According to HSE06, monoclinic Br4I2K2Ti (space group C2/m) has a calculated band gap of 2.3 eV.
According to PBEsol, cubic GeRu2Si (space group Fm-3m) ((1,1) superlattice) has a calculated band gap of 0.0 eV. In experiments on RuSi0.5Ge0.5 (alloy, P213), the band gap is 0.2 eV (electrical transport).
According to r2SCAN+D3(BJ), beta-trisilicon tetranitride (ε_[11-20] = -1.5%, uniaxial) has a calculated band gap of 4.9 eV. Measurements on unstrained Si3N4 (amorphous) find a band gap of 5.0 eV (approximate value).
According to HSE06, triclinic NiO10Ta2Te2 (space group P-1) has a calculated band gap of 4.4 eV.
At the r2SCAN+rVV10 level, orthorhombic Bi3Pd2Sr3 (space group Cmcm) shows a calculated band gap of 0.0 eV.
At the M06-SX level, orthorhombic GeLi2PbS2Se2 (space group Fmm2) shows a calculated band gap of 3.0 eV.
At the HSE12s level, hexagonal Cu15Ni (space group P-6m2) shows a calculated band gap of 0.0 eV.
At the HSE06 level, beta-Cl3NY2 (space group C2/m) shows a calculated band gap of 3.2 eV.
According to PBEsol, the (100) surface of γ-TeO2 (space group P212121) (6.4 Å film) has a calculated band gap of 2.5 eV. Experiment gives bulk TeO2 (P41212) a band gap of 3.58 eV (powder, 295 K, diffuse reflectance).
According to LDA+SOC, α-tin(II) oxide (uniaxial ε_[110] = +2.4%, ε_⊥ = 0) has a calculated band gap of 0.2 eV. Measurements on unstrained SnO (P4/nmm) find a band gap of 0.7 eV (indirect, approximate).
According to HSE06, chalcopyrite BCuSe2 has a calculated band gap of 2.4 eV.
According to HSE06, triclinic AsBiMgO5 (space group P-1) has a calculated band gap of 4.8 eV.
According to HSE06, Rb3CeTh2Se6 (space group C2/m) has a calculated band gap of 0.0 eV.
According to HSE06, Cu2ZnSiS4 (space group Pmn21) (+1.5% biaxial strain in the (001) plane) has a calculated band gap of 2.6 eV. Experimentally, unstrained Cu2ZnSiS4 (orthorhombic, wurtzite-derived, Pmn21) has a band gap of 3.04 eV.
According to HSE06, tetragonal Ba4Ge3HfO12 (space group P4/mmm) has a calculated band gap of 3.3 eV.
According to HSE06, SnGe2As4 (space group P-42m) has a calculated band gap of 0.5 eV.
At the r2SCAN+D3(BJ) level, tetragonal SmS2 (samarium disulfide) (space group P4/nmm) shows a calculated band gap of 0.0 eV.
At the PBEsol level, hexagonal C2GaGeMo4 (space group P-6m2) shows a calculated band gap of 0.0 eV.
According to r2SCAN+rVV10, the (010) surface of Cs2Cd2SPo2 (space group C2/m) (4.7 Å film) has a calculated band gap of 2.2 eV.
According to PBEsol, RuCoNi2Al4 (space group Amm2) has a calculated band gap of 0.0 eV.
At the r²SCAN level, rhombohedral Al12Mg16Mo (space group R3m) shows a calculated band gap of 0.0 eV.
At the HSE06 level, monoclinic CeLa2Rb3S6 (space group C2/m) shows a calculated band gap of 3.0 eV.
At the PBEsol level, orthorhombic Hg2MgS3 (space group Cmc21) shows a calculated band gap of 0.7 eV.
At the r2SCANh level, cubic AuCs2I (space group Fm-3m) shows a calculated band gap of 3.8 eV.
According to r2SCAN+SOC, tetragonal CoMn (space group P4/mmm) (remark: not the ground state; doubtful) has a calculated band gap of 0.0 eV.
At the HSE06 level, monoclinic BBrMg2N2 (space group C2/c) shows a calculated band gap of 4.6 eV.
According to r²SCAN, orthorhombic Mn4Sc2Si5 (space group Ibam) has a calculated band gap of 0.0 eV.
According to HSE06, cadmium germanium diphosphide chalcopyrite (I-42d configuration) has a calculated band gap of 1.8 eV. When CdGeP2 (chalcopyrite, I-42d) is measured, the band gap is 1.72 eV (300 K, direct, undoped).
According to HSE06+D3(BJ), AgBrCl (space group P21/m) has a calculated band gap of 0.0 eV.
At the PBE0 level, tetragonal Cl4HNa5 (space group I4/mmm) shows a calculated band gap of 5.5 eV.
At the r²SCAN level, monoclinic Nd2O10Tb4 (space group P2/m) (remark: 4f levels left out) shows a calculated band gap of 4.4 eV.
At the HSE06 level, tetragonal Cs4O5Te (space group I4) shows a calculated band gap of 3.5 eV.